Simulation summary

| crystal | space group | functional | B0 [GPa] | experiment |
|---|---|---|---|---|
| Heusler LaAg₂In | - | DFT (r2SCAN) | 72 | - |
| TaMn3Rh4 | P4/mmm | DFT (r2SCAN) | 197 | - |
| uranium diarsenide | #129 | MACE-MPA-0 (machine-learned potential) | 98 | bulk modulus 101 GPa (tetragonal anti-Cu2Sb type, powder, energy-dispersive X-ray diffraction under pressure) |
| Rh₂CoSe₆ | #12 | PET-OMat-S (machine-learned potential) | 88 | - |
| Zn₂TeSe | #160 | r2SCAN+rVV10 | 59 | - |
| TiSiC2 | R3m | hybrid DFT (HSE06) | 200 | - |
| AgCuHgSiS₄ | #82 | DFT (r2SCAN) | 72 | - |
| BaSrSb₂O₄Cl₂ | #38 | DFT-PBEsol | 50 | - |
| DyCu₂Al | #194 | DFT (r2SCAN) | 95 | - |
| Zr₄SnN₃ | #194 | DFT (r2SCAN) | 189 | - |
| WFeGe | #216 | DFT (r2SCAN) | 235 | - |
| Ti₂IrSi₂ | #127 | DFT-PBEsol | 195 | - |
| CaCr(CO₃)₂ | #2 | r2SCAN+U | 84 | - |
| GaAl₂P₂As | #119 | GFN1-xTB (tight binding) | 68 | - |
| Tl2HgGeTe4 | I-42m | r2SCAN+rVV10 | 28 | - |
| Y₂MgTe₄ | #12 | r2SCAN+rVV10 | 40 | - |